Computed values

compound & space group & case & method & result & expt. \\
\hline
ThSbTe & Immm & wavelength: 1064, thickness: 10 & PBE, from the optical spectrum & intraband plasma energy ħω_p 1.59 eV & - \\
cesium molybdenum oxide (Cs4MoO5) & C2 & - & DFT-r2SCAN & atomic volume 23.5 A^3/atom & - \\
ε-titanium monoxide & - & - & phonons alone in PBEsol, at 300 K & electron mean free path at 300 K 21.5 nm & - \\
3R-CuRhO2 & - & - & DFT-r2SCAN & theoretical density 7.01 g/cc; energy above the lowest-energy combination of other phases -48 meV per atom & - \\
Cs3AuPbGe3 & Pmm2 & - & r2SCAN+rVV10 & elastic shear modulus 9 GPa; elastic modulus 23 GPa & - \\
AlB2-type YB2 & P6/mmm & at 6 GPa & DFT-PBEsol & phonon-limited basal-plane resistivity at 300 K 11.23 μΩ·cm; e-ph resistivity at 300 K (I ∥ c) 14.15 μΩ·cm; λ 0.375; electron mean free path at 300 K 10.64 nm & YB2 (P6/mmm) at ambient pressure: resistivity 39 μΩ cm (single crystal, in the basal plane, 293 K), resistivity 39 μΩ cm (300 K) \\
osbornite (titanium nitride) & - & - & DFT-PBE & E_form -1.75 eV/atom & formation enthalpy -338 kJ/mol (cubic, 298 K) \\
bismuth indium telluride (BiInTe3) & C2/m & - & r2SCAN+rVV10 & E_form -0.31 eV/atom & - \\
Li4Au2InSn intermetallic & R3m & - & r2SCAN, for the best-conducting or the mean polarisation & lowest plasmon energy for the most conductive or the average polarisation 2.69 eV & - \\
Cs3Tl5 intermetallic & C2/c & - & DFT-r2SCAN & theoretical density 6.58 g/cc; energy above the lowest-energy combination of other phases 35 meV per atom; cohesive energy 1.72 eV/atom; density of states at the Fermi level 0.32 per eV per atom & - \\
In3GaP4 & P-43m & - & PBE0@PBE & calculated band-gap energy 2.20 eV & In0.75Ga0.25P (P63mc): band gap 1.6 eV (nanostructure, 10 K, photoluminescence assigned to band-to-band emission) \\
La4Mg intermetallic & I4/m & - & anisotropic Eliashberg theory in PBEsol & superconducting transition temperature from anisotropic Eliashberg theory 7.2 K & - \\